DFT results

At the r2SCAN+rVV10 level, tetragonal Sn$_2$BaTe$_4$ (I422) shows a lightness in the CIE L*a*b* color space of 67, a redness (a*) of -1, a CIE b* of 9 and a CIELAB chroma C* of 9.
According to rev-vdW-DF2, trigonal Ge$_3$Se$_2$Te (P3m1) has a min. optical phonon freq. at Γ (imag. as negative) of 59.14 1/cm.
At the DFT (r2SCAN) level, hexagonal Rh$_6$La$_2$As$_3$ (P-62m) shows a V/N of 18.1 Å3/atom.
According to DFT (r2SCAN), tetragonal Rh$_5$Ru$_4$ (I4/mmm) has a plasma energy of 6.17 eV, an rms Fermi velocity ⟨v_F²⟩^(1/2) of 4.60 ×10⁵ m/s, a λ × ρ$_0$ of 6.70 ×10⁻¹⁶ Ω m², a ħω_p,min of 5.99 eV, a largest intraband plasma frequency of 6.51 eV and a ρλ along the most favorable axis of 5.79 ×10⁻¹⁶ Ω m².
At the r2SCAN+rVV10 level, rhombohedral stannic selenide (R-3m) shows a computed E$_g$ of 0.75 eV. Experiment gives SnSe2 (P-3m1) a band gap of 1.2 eV (300 K, optical absorption).
At the DFT (r2SCAN) level, tetragonal AlGaSc$_2$C (P4/mmm) shows a computed E$_g$ of 0.00 eV.
At the DFT (r2SCAN) level, LaPtAl6 (P4/mmm) shows a 5d-projected electron count per La site in the occupied bands of 2.2, an occupied La 5d band center relative to the Fermi level of -2.47 eV, a 4f-projected electron count per La site in the occupied bands of 0.2, an occupied La 4f band center relative to the Fermi level of -1.39 eV, a 5d-projected electron count per Pt site in the occupied bands of 9.0 and an occupied Pt 5d band center relative to the Fermi level of -4.66 eV.
According to r2SCAN+U, rhombohedral Ce$_2$SeF$_4$ (R-3m) has a Pugh ratio (K/G) of 2.27, a longitudinal elastic wave velocity (v$_l$) of 5.05 km/s, a transverse wave speed c$_T$ of 2.66 km/s, a mean sound velocity v$_m$ of 2.98 km/s, a Debye temperature T$_D$ of 349 K and a κ$_L$,min of 0.89 W m-1 K-1.
At the DFT (r2SCAN) level, the 121Sb Mössbauer spectrum of La5Pt2Sb (I4/mcm) shows a Sb IS vs. InSb of 1.41 mm/s, a Sb quadrupole coupling constant of 0.70 mm/s, an electric field gradient V$_{zz}$ at Sb of -1.59 ×10²¹ V/m² and an electric field gradient asymmetry η at the antimony nucleus of 0.00.
According to r2SCAN+rVV10, orthorhombic Sn$_2$NaAs$_3$ (Cmc2$_1$) has a magnetic moment per atom of 0.00 μB/atom.
According to DFT (r2SCAN), K2CaAs2O7 (P21/c) has an electron band mass of 0.53 mₑ.
At the r2SCAN+rVV10 shifted to the HSE06 gap level, tetragonal In$_2$TlRbBr$_8$ (I-4) shows a static refractive index n(0) of 1.88, an electronic dielectric constant of 3.52, a real refractive index (589 nm) of 1.93, a Δn(λ → ∞) of 0.013, a double refraction for 589 nm light of 0.014 and an Abbe coefficient of 21.
At the DFT-PBEsol level, MgWO4 (I41/a) shows a V/N of 10.8 Å3/atom. In the lab, MgWO4 (P2/c) shows a volume of 11.00 Å³/atom (diffraction).
At the rVV10 level, a free-standing 2D crystal of monoclinic Sn$_4$TiS$_9$Se (Cm) (number of layers: 1) (remark: doubtful: the gap is so narrow that the bands may be inverted) shows an electron band mass of 1.05 mₑ.
At the DFT (r2SCAN) level, tetragonal PtPd$_2$Rh (P4/mmm) shows a saturation magnetic polarisation J$_s$ of 0.45 T and a spin polarization at the Fermi level of -11 %.
At the DFT (r2SCAN) level, monoclinic FeCaBaN$_2$ (C2/m) shows an elastic shear modulus of 25.2 GPa, a Young's modulus of 65.9 GPa, a Poisson ratio of 0.31, a D$_{calc}$ of 4.41 g/cc, a B of 55.7 GPa and an A^U of 0.75.
According to r2SCAN+rVV10, orthorhombic Zn$_2$BaSb$_2$ (Pnma) has a Pugh ratio (K/G) of 1.91, a longitudinal elastic wave velocity (v$_l$) of 3.62 km/s, a transverse wave speed c$_T$ of 2.01 km/s, a mean sound velocity v$_m$ of 2.24 km/s, a Debye temperature T$_D$ of 221 K and a κ$_L$,min of 0.47 W m-1 K-1.
At the r2SCAN+rVV10 level, tetragonal La$_5$GeSe$_4$ (I4/m) shows a reflectivity (450 nm) of 24 %, a reflectivity (550 nm) of 25 %, a reflectivity (633 nm) of 27 % and a reflectivity (650 nm) of 28 %.
According to HSE06, with a core hole and no reference, triclinic Al$_{16}$Ba$_8$O$_{31}$ (P1) (element: O) has a mean O 1s core-level binding energy from HSE06 core-hole calculations of 529.26 eV.
According to DFT (r2SCAN), tetragonal Ga$_2$Ti$_6$C (P4/mmm) has a dω_max/dP of 7.1 cm-1/GPa, a −∂ln ν/∂ln V for the topmost phonon mode of 1.38, a minimum mode Grüneisen parameter for frequencies at or above 50 cm-1 of 0.9 and a B of 136 GPa.
According to r2SCAN+rVV10, the ZrN(100) (Fm-3m)/ZrC(100) (Fm-3m) interface has a work of separation of 4.17 J/m2, a shortest film–substrate distance of 2.26 angstrom and a contact potential across the interface of -1.78 eV.
According to HSE06 + spin-orbit coupling, conduction electrons in monoclinic ordered Sr$_{0.75}$Ca$_{0.25}$HfO$_3$ (Pm) has a Seebeck coefficient (1e+18 cm⁻³ doping, 600 K) of -584 μV/K, a Seebeck coefficient (1e+19 cm⁻³ doping, 600 K) of -388 μV/K, a Seebeck coefficient (1e+20 cm⁻³ doping, 600 K) of -210 μV/K and a Seebeck coefficient (1e+21 cm⁻³ doping, 600 K) of -91 μV/K.
At the hybrid DFT (HSE06) level, tetragonal Zn$_3$AuPt$_2$ (P4/mmm) (at 1.5 GPa) shows a V/N of 14.7 Å3/atom.
According to r2SCAN+rVV10, the Pt$_2$Te$_3$(0001) (R-3m)/AgInS$_2$(101) (I-42d) interface (remark: this method failed a lab check: work of separation) has a work of separation of 0.34 J/m2.
At the hybrid DFT (HSE06) level, orthorhombic InSr$_2$SbS$_5$ (Cmc2$_1$) shows a computed minimum vertical gap between the valence and conduction bands of 2.42 eV, a computed band gap including spin-orbit coupling of 1.87 eV and a computed minimum direct band gap with spin-orbit coupling of 2.37 eV.
At the DFT (r2SCAN) level, orthorhombic Ba$_3$Ge$_2$Si$_2$Se (Pnma) shows a formation energy from the elements of -0.99 eV atom⁻¹.
At the r2SCAN+rVV10 level, I4/mmm In(110) on F-43m BAs(100), fit 4 (remark: this method failed a lab check: work of separation) shows a work of separation of 2.09 J/m2.
According to r2SCAN + spin-orbit coupling, holes in Ba5In4Te4S7 (Imm2) has a Seebeck coefficient (1e+18 cm⁻³ doping, 300 K) of 475 μV/K, a Seebeck coefficient (1e+19 cm⁻³ doping, 300 K) of 277 μV/K, a Seebeck coefficient (1e+20 cm⁻³ doping, 300 K) of 94 μV/K and a Seebeck coefficient (1e+21 cm⁻³ doping, 300 K) of 21 μV/K.
According to DFT (r2SCAN), monoclinic Rh$_2$ScLi$_3$O$_6$ (C2/m) has a K$_0$ of 125 GPa.
According to DFT (r2SCAN), tetragonal Cd$_2$La$_2$SbPO$_2$ (P4mm) has a ⟨q$_{Bader}$⟩(La) of 2.03 e, a ⟨q$_{Bader}$⟩(Cd) of 0.39 e, a ⟨q$_{Bader}$⟩(Sb) of -0.94 e, a ⟨q$_{Bader}$⟩(P) of -1.17 e and a ⟨q$_{Bader}$⟩(O) of -1.36 e.
At the DFT (r2SCAN) level, rhombohedral Eu$_6$TeO$_{12}$ (R-3) shows an elastic stiffness constant C$_{11}$ of 232 GPa, an elastic stiffness constant C$_{12}$ of 108 GPa, an elastic stiffness constant C$_{13}$ of 83.8 GPa, an elastic stiffness constant C$_{33}$ of 240 GPa, an elastic stiffness constant C$_{44}$ of 62.8 GPa and an elastic stiffness constant C$_{14}$ of -0.6 GPa.
At the DFT (r2SCAN) level, tetragonal PtPdSb (P4/nmm) shows a 5p-projected electron count per Sb site in the occupied bands of 3.2 and an occupied Sb 5p band center relative to the Fermi level of -4.69 eV.